Compound & Space group & System & Method & Remark & Result & lab value \\
\hline
Ca2LaAgCu2O6 & P4/mmm & - & r2SCAN & - & average volume per atom 12.9 Å³/atom & - \\
tetragonal zircon BiVO4 & I41/amd & electrons & r2SCAN + spin-orbit coupling & - & thermopower S with 1e+18 carriers/cm³ at 300 K -684 μV/K; thermopower S with 1e+19 carriers/cm³ at 300 K -486 μV/K; thermopower S with 1e+20 carriers/cm³ at 300 K -290 μV/K; thermopower S with 1e+21 carriers/cm³ at 300 K -109 μV/K & - \\
rhombohedral PSbTi$_2$ & R3m, No. 160 & - & r2SCAN & - & Drude plasma energy ħΩ_p 1.21 eV; RMS Fermi velocity 2.55 ×10⁵ m/s; product of resistivity and mean free path 91.3 ×10⁻¹⁶ Ω m²; minimum plasma frequency 1.11 eV; maximum plasma energy ħω_p 1.25 eV; ρλ along the most favorable axis 83.4 ×10⁻¹⁶ Ω m² & - \\
Sr2FeCrAsO3 & P4/nmm & - & r2SCAN & - & average volume per atom 15.3 Å³/atom & - \\
tetragonal Al$_4$InRhSc & P4/mmm, No. 123 & - & r2SCAN & - & reflectance (λ = 450 nm) 46 %; reflectance (λ = 550 nm) 52 %; reflectance (λ = 633 nm) 49 %; reflectance (λ = 650 nm) 50 % & - \\
ZnSnAsP & I212121 & As vacancy & r2SCAN with HSE06 band edges & further charges may be stable & number of unpaired electrons in the 0 charge state 1; number of unpaired electrons in the -1 charge state 0.00 & - \\
hexagonal CsKPo$_2$ & P-6m2, No. 187 & - & r2SCAN+rVV10 shifted to the HSE06 gap & - & long-wavelength refractive index 2.26; electronic part of the relative permittivity (ε$_{el}$) 5.09; refractive index at 589 nm 2.58; Δn(λ → ∞) 0.763; Δn(589 nm) 1.416; photon energy at which the direct absorption coefficient reaches 1 μm⁻¹ 1.77 eV & - \\
rhombohedral ScTe$_8$Zr$_4$ & R-3m, No. 166 & - & r2SCAN+rVV10 & - & imaginary part of the dielectric constant due to interband transitions at 3 eV 5.7; imaginary part of the dielectric constant due to interband transitions at 5 eV 8.3 & - \\
orthorhombic LaMg$_2$N$_4$V & Pmn2$_1$, No. 31 & 300 K & r2SCAN & - & median free path of the heat carriers 76 nm; thermal-conductivity-weighted median phonon group velocity 2.9 km s⁻¹; median heat-carrier lifetime 23 ps & - \\
monoclinic C$_7$H$_{19}$Cl$_2$IrOP$_2$ & Pc, No. 7 & - & r2SCAN+rVV10 & - & average volume per atom 10.9 Å³/atom & - \\
hexagonal SeTe$_2$ & P6$_3$mc, No. 186 & at p = 6 GPa & rVV10 & - & softest optical mode frequency at q = 0 (negative if unstable) 35.53 1/cm & - \\
orthorhombic C$_2$H$_{10}$CrN$_2$O$_4$ & P2$_1$2$_1$2$_1$, No. 19 & - & r2SCAN+U+rVV10 & - & hole effective mass along c 23 m_0; m$_h$* along a 28 m_0 & - \\
SrAl2Sb2O7 & R32 & - & r2SCAN & signs depend on the cell's orientation & piezoelectric polarisation per unit strain, e$_{11}$ -0.18 C/m²; piezoelectric polarisation per unit strain, e$_{14}$ -0.05 C/m² & - \\
orthorhombic Ni$_5$SnY$_{12}$ & Immm, No. 71 & - & r2SCAN & - & optical absorption per unit volume of a small spherical particle in water between 400 and 700 nm 17 μm²/μm³; optical absorption per unit volume of a small spherical particle in water between 700 and 1350 nm 5.5 μm²/μm³ & - \\
hexagonal In$_3$RuSc$_3$Sn$_2$ & P-62m, No. 189 & - & r2SCAN & - & wavelength of the reflectance dip 660 nm; reflectance at the dip minimum 45 % & - \\
trigonal SZn & P3m1, No. 156 & substitutional Li impurity at the Zn site (LiZn), 1b position, fractional coordinates 1/3, 2/3, 0.13 & r2SCAN with HSE06 band edges & further charges may be stable & number of unpaired electrons in the 0 charge state 1; number of unpaired electrons in the -1 charge state 0.00 & - \\
tetragonal Al$_8$Cr$_4$La & I4/mmm, No. 139 & (100) slab, outermost layer LaAl$_4$, subsurface Al & r2SCAN & - & WF 3.98 eV & - \\
triclinic MoO$_5$S & P-1, No. 2 & - & r2SCAN+U & - & valence-band separation E$_{v1}$ − E$_{v2}$ within the VBM spin channel 0.09 eV & - \\
monoclinic C$_3$H$_{10}$N$_2$O$_3$ & P2$_1$/c, No. 14 & - & r2SCAN+rVV10 & - & E_above_hull 64 meV/atom; atomization energy per atom 4.19 eV atom⁻¹; density 1.52 g/cc & - \\
orthorhombic MgN$_2$Ti & Pnma, No. 62 & - & HSE06 + spin-orbit coupling & - & intrinsic a-axis conductivity per unit relaxation time (σ$_a$/τ) at T = 900 K 0.00011 ×10¹⁸ per Ω m s; σ$_{bb}$/τ at zero doping and T = 900 K 0.00042 ×10¹⁸ per Ω m s; intrinsic σ/τ along c at 900 K 9.8e-05 ×10¹⁸ per Ω m s & - \\
Sc4SbSe2 & Cmcm & - & r2SCAN & - & N_3d(E$_F$) of Sc in states/(eV·Sc atom) 0.94; N_5s(E$_F$) of Sb in states/(eV·Sb atom) 0.006; N_5p(E$_F$) of Sb in states/(eV·Sb atom) 0.054; N_4p(E$_F$) of Se in states/(eV·Se atom) 0.043 & - \\
glassy (Al$_2$O$_3$)$_{0.705}$(Na$_2$O)$_{0.2}$(SiO$_2$)$_{0.095}$ & - & - & r2SCAN & a learned potential made the glass & static k value 7.244 & - \\
tetragonal Hf$_2$Pd$_3$Sc & P4/mmm, No. 123 & - & r2SCAN & - & wavelength of the reflectance dip 440 nm; reflectance at the dip minimum 19 % & - \\
tetragonal Ca$_4$Se$_5$Y & I4/m, No. 87 & - & r2SCAN+rVV10 & - & optical absorption per unit volume of a small spherical particle in water between 400 and 700 nm 1.1 μm²/μm³; optical absorption per unit volume of a small spherical particle in water between 700 and 1350 nm 20 μm²/μm³ & - \\
monoclinic BaErN$_4$Re & P2$_1$/m, No. 11 & - & r2SCAN & 4f levels left out & calculated lowest direct bandgap 2.53 eV; calculated energy gap including spin-orbit interaction 2.44 eV; calculated smallest same-k valence-to-conduction gap with SOC 2.51 eV & - \\
tetragonal PbTe$_3$Tl$_4$ & I4/mcm, No. 140 & - & r2SCAN+rVV10 & - & calculated E$_{gap}$ 0.36 eV & band gap 0.19 eV (tetragonal, single crystal, ellipsometry / UV-vis diffuse reflectance) \\
monoclinic O$_2$Zr & P2$_1$/c, No. 14 & Ge-Al pair (GeZr–AlZr) & HSE06 & the host may rearrange around Al_Zr–Ge_Zr(+2); the host may rearrange around Al_Zr(+1) & binding energy for Fermi level at the host's own trapped hole's level (positive if bound) 0.41 eV & - \\
orthorhombic AgAuZr$_2$ & Pmmm, No. 47 & - & PBEsol & - & enthalpy of formation -0.31 eV atom⁻¹ & - \\
half-Heusler RhSnTa & - & n-type conduction & HSE06 + spin-orbit coupling & - & (S²σ/τ)_max at T = 300 K 7.6 ×10¹⁰ W/(m K² s); (S²σ/τ)_max at T = 600 K 21 ×10¹⁰ W/(m K² s); (S²σ/τ)_max at T = 900 K 48 ×10¹⁰ W/(m K² s) & - \\
GdGaGe2O7 & P21/c & at 300 K & r2SCAN & - & median free path of the heat carriers 48 nm; thermal-conductivity-weighted median phonon group velocity 3.0 km s⁻¹; median heat-carrier lifetime 12 ps & - \\
tetragonal GaIn$_3$Zr$_{12}$ & P4/mmm, No. 123 & - & r2SCAN & - & Drude plasma energy ħΩ_p 3.41 eV; RMS Fermi velocity 3.80 ×10⁵ m/s; product of resistivity and mean free path 16.5 ×10⁻¹⁶ Ω m²; minimum plasma frequency 3.27 eV; maximum plasma energy ħω_p 3.48 eV; ρλ along the most favorable axis 15.7 ×10⁻¹⁶ Ω m² & - \\
tetragonal CoMgMnPt & P-42m, No. 111 & +1% equibiaxial strain in (100) & r2SCAN+rVV10 & - & total magnetic moment per atom 1.31 Bohr magnetons per atom & - \\